Q: What does hybrid DFT (HSE06) give for ErMn₂Ge₂ [I4/mmm, No. 139]?
A: The theoretical Eg is 0.0 eV.

Q: What does hybrid DFT (HSE06) give for GeSe2 [C2/c]?
A: The theoretical Eg is 1.0 eV.
Experiment gives GeSe2 (amorphous) an optical gap of 2.2 eV (optical absorption).

Task: estimate the r²SCANh result for tetragonal BiOBr [P4/nmm, No. 129].
Answer: theoretical Eg 3.2 eV
Experimentally, it has an optical gap of 2.72 eV (powder, Kubelka-Munk plot, indirect (exponent 1/2), UV-vis diffuse reflectance).

Q: What does hybrid DFT (HSE06) give for tetragonal LiInO₂?
A: The theoretical Eg is 3.4 eV.
Experiment gives LiInO2 (I41/amd) a band gap of 4.0 eV (tetragonal, powder, UV-vis diffuse reflectance).

Q: What does hybrid DFT (HSE06) give for RbTlUO₄ [I4mm, No. 107]?
A: The theoretical Eg is 3.7 eV.

Task: estimate the DD-RSH-CAM with spin-orbit coupling result for CsNO3 [R3m].
Answer: theoretical Eg 9.0 eV

Task: estimate the hybrid DFT (HSE06) result for CaAl₂C₂ [P3̄m1, No. 164] (pressurized to 4 GPa).
Answer: theoretical Eg 1.6 eV

Q: What does DD-r²SCANH give for ZnHfN₂ [I4̄2d, No. 122]?
A: The theoretical Eg is 3.5 eV.